1. TlCuF3 [I4/mcm]: r2SCAN+U average volume per atom 14.3 A^3/atom
2. AgCNS [Pnnm]: DFT (PBEsol) average volume per atom 19.8 A^3/atom [experimental value: volume 20.16 Å³/atom (diffraction)]
3. Ca-Ag-Zn compound CaAg10Zn2 [Fmmm]: DFT (r2SCAN) average volume per atom 18.2 A^3/atom
4. Ta4Nb2Au3C3 [C2/c]: DFT (r2SCAN) average volume per atom 14.8 A^3/atom
5. Ca7HfN6 (calcium hafnium nitride) [Ibam]: DFT (r2SCAN) average volume per atom 17.2 A^3/atom
6. Sr4Au4Bi3Sb (strontium gold bismuth antimonide) [P-43m]: hybrid DFT (HSE06) average volume per atom 29.8 A^3/atom
7. CsLi2F3 [I4/mmm]: PET-MAD-S 1.6+D3(BJ) (machine-learned potential) average volume per atom 13.2 A^3/atom
8. NbWHfC3 [P3m1]: DFT (r2SCAN) average volume per atom 14.2 A^3/atom
9. InAl4As4Sb [I-4m2], at 2 GPa: DFT (r2SCAN) average volume per atom 24.5 A^3/atom
10. Zr-Ir-Au-Zn compound Zr3Ir2AuZn3 [P-62m]: DFT (r2SCAN) average volume per atom 17.3 A^3/atom
11. Au-In compound Au4In [P21/c]: DFT (r2SCAN) average volume per atom 20.3 A^3/atom
12. Cd5S4Se [R3m], under 4 GPa pressure: Stillinger-Weber (force field) average volume per atom 23.9 A^3/atom
13. Sr3Ce2ZrN6 (strontium cerium zirconium nitride) [C2/m]: DFT (r2SCAN) average volume per atom 16.2 A^3/atom
14. Sr-Ir-Zn compound SrIrZn2 [Cmcm]: DFT (r2SCAN) average volume per atom 21.4 A^3/atom
15. Ag-Sn compound Ag5Sn [C2], (100) in-plane biaxial strain of -1%: hybrid DFT (HSE06) average volume per atom 18.4 A^3/atom
16. Ti-Ir-Ag compound Ti4IrAg [P4/mmm], under 8 GPa pressure: DFT (r2SCAN) average volume per atom 15.5 A^3/atom
17. ZrTa7C4 (zirconium tantalum carbide) [Pm]: DFT (PBEsol) average volume per atom 13.9 A^3/atom
18. MoO2F2 [Cmcm]: r2SCAN+rVV10 average volume per atom 12.6 A^3/atom
19. Rb2CaMgAs2 (rubidium calcium magnesium arsenide) [P-4m2]: LAK average volume per atom 32.0 A^3/atom
20. Nb2Mo2C3 (niobium molybdenum carbide) [R-3m], superlattice with 2/2 periodicity: PET-OMAD-S (machine-learned potential) average volume per atom 11.7 A^3/atom
21. BaSmCuS3 (barium samarium copper sulfide) [Cmcm]: DFT (r2SCAN) average volume per atom 23.9 A^3/atom
22. CaCo2C2 (calcium cobalt carbide) [I4/mmm]: DFT (r2SCAN) average volume per atom 11.3 A^3/atom
23. ZrAg3Si (zirconium silver silicide) [I4mm]: DFT (r2SCAN) average volume per atom 18.9 A^3/atom
24. In4GaAsSb4 [Imm2]: SOGGA average volume per atom 31.7 A^3/atom